diamond-cubic Ge (Fd-3m): calculated and measured properties

Bulk modulus
- calculated, PBE0: 74.3 GPa
- calculated, PET-OMAD-S (machine-learned potential): 63.29 GPa
- calculated, PET-MAD, Reuss's bound at 300 K, on a structure that the potential relaxed and DFT didn't: 58.2 GPa
- calculated, PBEsol+D3(BJ): 71.93 GPa
- calculated, PBE: 59.56 GPa
- calculated, LDA: 72.54 GPa
- calculated, PET-OMat, Reuss's bound at 300 K, on a structure that the potential relaxed and DFT didn't: 53.4 GPa
- calculated, MACE-MPA-0 (machine-learned potential): 73.41 GPa
- calculated, revPBE+D3: 64.6 GPa
- calculated, vdW-DF2: 42.2 GPa
- calculated, r2SCAN: 71.5 GPa
- calculated, PBEsol: 67.78 GPa
- calculated, AM05: 65.6 GPa
- calculated, HSE06: 73.2 GPa
- experiment: 75 GPa (diamond, single crystal, adiabatic)
- experiment: 77 GPa (diamond structure, single crystal)

Entropy at 300 K
- calculated, PBEsol: 32.41 J/(K mol Ge)
- calculated, r2SCAN: 31.2 J/(K mol Ge)
- calculated, PBE: 33.06 J/(K mol Ge)
- calculated, LDA: 31.88 J/(K mol Ge)
- calculated, PET-OMAD-S (machine-learned potential): 32.95 J/(K mol Ge)
- experiment: 31.1 J/(mol K) (standard entropy, 298.15 K, evaluated compilation)

Longitudinal speed of sound
- calculated, LDA: 5.127 km/s
- calculated, PBEsol: 4.991 km/s
- calculated, vdW-DF2: 4.39 km/s
- calculated, PBE: 4.854 km/s
- calculated, OFR2: 5.03 km/s
- calculated, r2SCAN: 5.245 km/s
- calculated, WC: 4.978 km/s
- calculated, rSCAN: 5.254 km/s
- calculated, PBE+D3: 4.821 km/s
- calculated, SevenNet-l3i5 (machine-learned potential): 4.35 km/s
- calculated, revTPSS: 5.02 km/s
- calculated, revPBE+D3: 4.97 km/s
- calculated, BLYP: 4.61 km/s
- calculated, optB86b-vdW: 4.811 km/s
- experiment: 5.41 km/s
- experiment: 5400 m/s, or 5.4 km/s
- experiment: 5.5 km/s (single crystal)

Melting point
- calculated, r2SCAN: 1350 K
- experiment: 937.4 °C, or 1210.5 K
- experiment: 1210 K (handbook value)

Lattice constant a
- calculated, HSEsol: 5.633 Å
- calculated, r²SCAN+rVV10: 5.653 Å
- calculated, PBEsol: 5.674 Å
- calculated, r2SCAN: 5.675 Å
- calculated, PBE: 5.761 Å
- calculated, PBE0: 5.677 Å
- calculated, LDA: 5.625 Å
- calculated, r²SCAN+D3: 5.648 Å
- calculated, HSE06: 5.682 Å
- calculated, B3LYP: 5.768 Å
- calculated, revTPSS: 5.677 Å
- calculated, BLYP: 5.884 Å
- calculated, optB86b-vdW: 5.713 Å
- calculated, revPBE+D3: 5.68 Å
- experiment: 5.65 Å (experimental reference value)
- experiment: 5.66 Å (298 K)

Highest zone-center phonon (calculated without LO-TO splitting)
- calculated, r2SCAN: 297 cm⁻¹
- calculated, revPBE: 268 cm⁻¹
- calculated, PBE0: 305 cm⁻¹
- calculated, HSE06: 303 cm⁻¹
- calculated, PBEsol: 285.6 cm⁻¹
- calculated, PET-OMat, harmonic, on a structure that the potential relaxed and DFT didn't: 277 cm⁻¹
- calculated, vdW-DF-cx: 286 cm⁻¹
- calculated, r²SCAN+D4: 300 cm⁻¹
- calculated, vdW-DF2: 231 cm⁻¹
- calculated, r²SCAN+D3(BJ): 303.2 cm⁻¹
- calculated, PBE: 274.8 cm⁻¹
- calculated, rVV10: 262 cm⁻¹
- calculated, LDA: 293.8 cm⁻¹
- calculated, r²SCANh: 303 cm⁻¹
- experiment: 300 cm⁻¹ (at room temperature, by Raman spectroscopy, on intrinsic Ge)
- experiment: 301 cm⁻¹ (diamond type, Raman scattering)

Density
- calculated, PBE: 5.046 g/cm³
- calculated, LDA: 5.418 g/cm³
- calculated, HSE06: 5.26 g/cm³
- calculated, HSEsol: 5.4 g/cm³
- calculated, rev-vdW-DF2: 5.143 g/cm³
- calculated, r²SCAN+rVV10: 5.34 g/cm³
- calculated, r²SCANh: 5.33 g/cm³
- calculated, PBEsol: 5.281 g/cm³
- calculated, r2SCAN: 5.28 g/cm³
- experiment: 5.36 g/cm³ (298 K)
- experiment: 5.32 g/cm³ (α)
- experiment: 5.3 g/cm³

LO phonon
- calculated, HSE06+D3: 313 cm⁻¹
- calculated, r²SCANh: 303 cm⁻¹
- calculated, HSE06: 303 cm⁻¹
- calculated, PBE: 272 cm⁻¹
- calculated, r²SCAN+rVV10: 299 cm⁻¹
- calculated, OFR2: 295 cm⁻¹
- calculated, BLYP: 248 cm⁻¹
- calculated, r²SCAN+D3: 301 cm⁻¹
- calculated, r²SCAN0: 312 cm⁻¹
- calculated, LDA: 291 cm⁻¹
- calculated, revPBE: 268 cm⁻¹
- calculated, PBEsol: 285 cm⁻¹
- calculated, r2SCAN: 297 cm⁻¹
- calculated, LAK: 298 cm⁻¹
- experiment: 37 meV, or 298 cm⁻¹ (p-type)
- experiment: 301 cm⁻¹ (300 K)
- experiment: 303 cm⁻¹ (298 K)

Electron mobility at 300 K
- calculated, PBEsol on HSE06 bands with spin–orbit coupling: 3280 cm²/(V s)
- experiment: 3900 cm²/(V s) (cubic, 300 K)

Volume
- calculated, SCAN: 22.78 Å³/atom
- calculated, HSE06: 22.94 Å³/atom
- calculated, PET-OMat-S (machine-learned potential): 23.99 Å³/atom
- calculated, PBEsol: 22.86 Å³/atom
- calculated, WC: 23.01 Å³/atom
- calculated, AFQMC on the volume (with the RPA's size correction): 22.46 Å³/atom
- calculated, PBE: 23.97 Å³/atom
- calculated, r2SCAN: 22.87 Å³/atom
- calculated, PBE+D3(BJ): 23.42 Å³/atom
- calculated, PBE0: 22.87 Å³/atom
- calculated, r²SCAN+D3: 22.53 Å³/atom
- calculated, LDA: 22.21 Å³/atom
- calculated, HSEsol: 22.34 Å³/atom
- calculated, r²SCAN, at 300 K with vibrations: 22.98 Å³/atom
- experiment: 22.63 Å³/atom (diffraction)
- experiment: 22.64 Å³/atom (298 K, diffraction)
- experiment: 22.63 Å³/atom (298 K, diffraction)
- experiment: 22.64 Å³/atom (298 K, diffraction)